By experiment, one obtains for Cd(OH)2 (P-3m1, Z = 1) a unit cell volume of 49.77 Å³.
Measurements on HoAs (Fm-3m, 8 atoms per cell, diffraction) yield a unit cell volume of 192 Å³.
Measurements on CdH12C4Br4N2F4 (Pbca, 108 atoms per cell, 100 K, diffraction) yield a unit cell volume of 1366 Å³.
By experiment, one obtains for Mn3O4 (I41/amd, Z = 4, diffraction) a unit cell volume of 313.8 Å³.
Measurements on Ba5Fe5O14 (Cmcm, Z = 4, diffraction) yield a unit cell volume of 1400 Å³.
Measurements on MgH8C4N2O6 (Pnna, Z = 4, 120 K, diffraction) yield a unit cell volume of 835.5 Å³.
By experiment, one obtains for Pt3In7 (D8f, Im-3m, 40 atoms per cell) a unit cell volume of 839.9 Å³.
By experiment, one obtains for HCl (Cmc21, Z = 4, diffraction) a unit cell volume of 158.1 Å³.
Measurements on NaCrO2 (O3, R-3m, hexagonal axes, Z = 3) yield a unit cell volume of 120.9 Å³.
Measurements on C7H7CuIN2 (P-1, Z = 2, 150 K, diffraction) yield a unit cell volume of 419.1 Å³.
Measurements on Be (hexagonal, P63/mmc, 2 atoms per cell) yield a unit cell volume of 16.26 Å³.
Measurements on Na4(AlSiO4)3Cl (sodalite (S6_2), P-43n, 46 atoms per cell) yield a unit cell volume of 697.9 Å³.